Calculated properties

Formula & Symmetry & Method & Result & lab value \\
\hline
TiNb3C4 & Cmmm, No. 65 & DFT-r2SCAN & distance to the convex hull 1 meV atom⁻¹; cohesive energy of the solid 7.55 eV atom⁻¹; DOS at EF 0.36 per eV per atom; bare electronic specific heat coefficient γ 6.72 mJ/(mol K²); crystallographic density Dx 7.08 g/cm3 & - \\
SrCuSeF & P4/nmm, No. 129 & DFT-r2SCAN & S_vib(50 K) 20.8 J/(mol K); S_vib(100 K) 56.4 J/(mol K); S_vib(200 K) 111.2 J/(mol K); S_vib(298 K) 148.0 J/(mol K); S_vib(600 K) 215.6 J/(mol K); S_vib(1000 K) 266.0 J/(mol K) & - \\
WB2 & Pmmn & PET-OMAD-S (machine-learned potential) & lowest optical-branch frequency at the BZ center (negative for an imaginary mode) 138.7 cm^-1; average linear thermal expansion coefficient at 300 K 5.039 ppm/K; Grüneisen coefficient at a temperature of 300 K 1.504; heat capacity at constant pressure (300 K) 49.35 J/(mol K); absolute entropy at 298.15 K 43.86 J/(mol K) & WB2 (P63/mmc): linear thermal expansion coefficient 3.6 10⁻⁶/K (in the basal plane, 300 K, high-temperature X-ray powder diffraction) \\
Mn2CrS6 & C2/m, No. 12 & r²SCAN+rVV10 & distance to the convex hull 48 meV atom⁻¹; cohesive energy of the solid 4.02 eV atom⁻¹; DOS at EF 0.29 per eV per atom; bare electronic specific heat coefficient γ 6.21 mJ/(mol K²); crystallographic density Dx 3.58 g/cm3 & - \\